Computed values

formula  space group  case  theory  result  measured
Pb4HfZrSn2O12  Amm2, orthorhombic  -  mBJ  harmonic mean of the directional hole effective masses 0.754 m₀  -
Ca2PdH5  Cmmm  -  r2SCAN+rVV10  cell volume per atom 10.8 Å^3/atom  -
Ba5Bi2O9(O2)  Amm2  -  G0W0@HSE06  lowest direct HSE06+G0W0 bandgap 3.89 eV; smallest vertical gap relative to the band gap E_g, both from HSE06-based G₀W₀ 0.02 eV  -
Na2LaBiS4  I-4m2, tetragonal  -  rev-vdW-DF2  formation energy -1.36 eV/atom  -
2H-SiC  -  (0001) in-plane biaxial strain of +3%, no out-of-plane cell relaxation  GFN1-xTB (tight binding)  calculated lowest direct band-gap energy E_dir 4.261 eV  unstrained SiC (3C, F-43m): smallest direct gap = 6.0 eV (298 K)
Bi2O2Se  I4/mmm  -  PBEsol  electron effective mass m* 0.16 m₀  electron mass = 0.37 m_e (along c)
NaN3  I-4m2  -  HSE06  calculated band gap 5.44 eV  -
Sr2BiNbO6  Pc, monoclinic  -  r2SCAN, an upper bound  E_nonpolar − E_polar 0.9 meV/atom; energy barrier for polarization reversal 0.9 meV/atom  -